Calculated properties

We ran r2SCAN+SOC on Ni₄AgIn in F4̄3m (remark: not the ground state; doubtful) and found that its average DOS within approximately ±0.4 eV of the Fermi level is 0.988 states/eV per atom.

When ZnIn2 in Fm-3m is calculated with optPBE-vdW (remark: doubtful), the average DOS within approximately ±0.4 eV of the Fermi level is 0.328 states/eV per atom.

When ordered LaP₀.₅As₀.₅ in R3̄m is calculated with DFT (PBEsol), the average DOS within approximately ±0.4 eV of the Fermi level is 0.220 states/eV per atom.

When the neutral carbon self-interstitial in Hf₂Ta₂C₃N in Pmmm (32-atom simulation cell) is calculated with DFT (r2SCAN), the average DOS within approximately ±0.4 eV of the Fermi level is 0.211 states/eV per atom.

When Fe3GaSi2 in P6/mmm (+1.6% biaxial strain in the (0001) plane, other dimensions held) is calculated with DFT-LDA, the average DOS within approximately ±0.4 eV of the Fermi level is 0.617 states/eV per atom and the largest local magnetic moment (spin contribution) is 1.470 Bohr magnetons.

We ran DFT-LDA on Ba₆Ni₅S₁₅ in R32 and found that its average DOS within approximately ±0.4 eV of the Fermi level is 0.616 states/eV per atom.

When Ti₂Nb₄Mo₈AlAg in C2/m (uniaxially strained by -1.6% along [100]) is calculated with DFT (r2SCAN), the average DOS within approximately ±0.4 eV of the Fermi level is 0.944 states/eV per atom, the energy relative to the unstrained structure is 3.065 meV per atom and the uniaxial normal stress (compression negative) is -3.596 GPa.

When Nb₁₅Co in Cmmm (uniaxially strained by -1.6% along [010]) is calculated with DFT (r2SCAN), the average DOS within approximately ±0.4 eV of the Fermi level is 1.151 states/eV per atom, the energy relative to the unstrained structure is 0.756 meV per atom and the uniaxial normal stress (compression negative) is -0.709 GPa.

We ran DFT (PBEsol) on neutral nitrogen in an interstitial position in VHf₂TaC₄ in R3̄m (32-atom simulation cell) and found that its average DOS within approximately ±0.4 eV of the Fermi level is 0.323 states/eV per atom.

We ran hybrid DFT (HSE06) on a vanadium-on-aluminum substitution (next to 6 Al and 6 Co) in Co₂Al₅ in P6₃/mmc (site fraction 1/20) and found that its average DOS within approximately ±0.4 eV of the Fermi level is 0.224 states/eV per atom.

When Ta₂Rh₂In in I4/mmm is calculated with r2SCAN+rVV10, the average DOS within approximately ±0.4 eV of the Fermi level is 0.626 states/eV per atom.

When a neutral Hf-on-Ge antisite (6-fold site) in Hf2ZrFe4Ge4 in C2/m (33-atom cell) is calculated with DFT (PBEsol), the average DOS within approximately ±0.4 eV of the Fermi level is 0.838 states/eV per atom, the spin polarization ratio near the Fermi energy is -27.68 %, the cell spin magnetic moment is 12.04 Bohr magnetons and the largest local magnetic moment (spin contribution) is 1.628 Bohr magnetons.

We ran HISS on a neutral vacant silicon site (site 5 of 7) in Ti₃WGeSi₇ in P2 (36-atom simulation cell) and found that its average DOS within approximately ±0.4 eV of the Fermi level is 0.267 states/eV per atom.

We ran DFT (PBEsol) on a neutral vacant gallium site in Zr₄Ru₅Ga in P4/mmm (40-atom simulation cell) and found that its average DOS within approximately ±0.4 eV of the Fermi level is 0.404 states/eV per atom.

When SnPtS₂Te₂ in P3m1 is calculated with r2SCAN-L, the average DOS within approximately ±0.4 eV of the Fermi level is 0.266 states/eV per atom.

When a neutral vacant carbon site (next to 3 Ti and 3 W) in Ti₄WC₄N in R3̄m (40-atom simulation cell) is calculated with DFT (PBEsol), the average DOS within approximately ±0.4 eV of the Fermi level is 0.303 states/eV per atom.

We ran DFT (r2SCAN) on a neutral aluminum antisite on the lanthanum site in La₂Cu₃ZnAl₄ in P4̄m2 (30-atom simulation cell) and found that its average DOS within approximately ±0.4 eV of the Fermi level is 0.449 states/eV per atom.

We ran DFT (PBEsol) on a cadmium-on-aluminum substitution in Nb₄AlC₃ MAX phase (doped with 16.7% cadmium) and found that its average DOS within approximately ±0.4 eV of the Fermi level is 0.263 states/eV per atom.

We ran DFT-LDA on a neutral Ni vacancy in TiNiSi in P-62m (27-atom cell) and found that its average DOS within approximately ±0.4 eV of the Fermi level is 0.721 states/eV per atom.

We ran DFT (PBEsol) on HfZr₂VN₄ in Cm (uniaxially strained by -0.75% along [100]) and found that its average DOS within approximately ±0.4 eV of the Fermi level is 0.404 states/eV per atom, its largest local magnetic moment (spin contribution) is 0.927 Bohr magnetons, its energy relative to the unstrained structure is 0.786 meV per atom and its uniaxial normal stress (compression negative) is -2.817 GPa.

We ran HISS on V₆NiP in Pm3̄ and found that its average DOS within approximately ±0.4 eV of the Fermi level is 0.448 states/eV per atom, its spin polarization ratio near the Fermi energy is -15.48 % and its largest local magnetic moment (spin contribution) is 0.613 Bohr magnetons.

When La₄Zn₂Al in R3̄m is calculated with HISS, the average DOS within approximately ±0.4 eV of the Fermi level is 0.864 states/eV per atom.

We ran HSEsol on Hf₅Ta₃V₄ in I4mm and found that its average DOS within approximately ±0.4 eV of the Fermi level is 0.890 states/eV per atom and its energy relative to the composition-weighted average of Ta₂V and Hf₂V in their P4/nmm forms is 63.33 meV per atom.

We ran DFT (PBEsol) on a neutral vacant manganese site in ScMnFe₄ in F4̄3m (24-atom simulation cell) and found that its average DOS within approximately ±0.4 eV of the Fermi level is 1.161 states/eV per atom, its spin polarization ratio near the Fermi energy is 12.66 %, its cell spin magnetic moment is 33.85 Bohr magnetons and its largest local magnetic moment (spin contribution) is 3.207 Bohr magnetons.

When Hf₃ScTi₄P₄ in I4mm is calculated with v2-sregTM, the average DOS within approximately ±0.4 eV of the Fermi level is 0.542 states/eV per atom.

We ran hybrid DFT (HSE06) on N substituting for O in NiRh2O4 in I41/amd (1 in 16) and found that its average DOS within approximately ±0.4 eV of the Fermi level is 0.023 states/eV per atom, its spin polarization ratio near the Fermi energy is -49.65 %, its cell spin magnetic moment is 9 Bohr magnetons and its largest local magnetic moment (spin contribution) is 1.792 Bohr magnetons.

We ran WC on MnSnNi₆ in P4/mmm and found that its average DOS within approximately ±0.4 eV of the Fermi level is 0.985 states/eV per atom, its spin polarization ratio near the Fermi energy is 5.44 % and its largest local magnetic moment (spin contribution) is 3.173 Bohr magnetons.

When Sc₂ZrPdPt₂ in C2/c (+2% biaxial strain parallel to (001), zero out-of-plane strain) is calculated with hybrid DFT (HSE06), the average DOS within approximately ±0.4 eV of the Fermi level is 0.390 states/eV per atom, the energy relative to the unstrained structure is 14.35 meV per atom and the ⟨σ_∥⟩ (tension positive) is 5.836 GPa.

We ran DFT-LDA on chromium(III) selenide (Cr₂Se₃) in P3̄1c and found that its average DOS within approximately ±0.4 eV of the Fermi level is 0.379 states/eV per atom and its largest local magnetic moment (spin contribution) is 3.304 Bohr magnetons. Experiment gives Cr2Se3 (R-3) an ordered moment of 2.6 μB (for Cr, 6.5 K, quoted from the magnetic structure study of Adachi et al.).

We ran hybrid DFT (HSE06) on LaAg₃Al₂ in P6/mmm and found that its average DOS within approximately ±0.4 eV of the Fermi level is 0.452 states/eV per atom.

When ordered Ge₂.₅Si₁.₅C₃ in Cm is calculated with GFN1-xTB (tight binding), the average DOS within approximately ±0.4 eV of the Fermi level is 0.121 states/eV per atom.

When As substituting for Ir in IrAl3 in P63/mmc (12.5% As) is calculated with hybrid DFT (HSE06), the average DOS within approximately ±0.4 eV of the Fermi level is 0.168 states/eV per atom.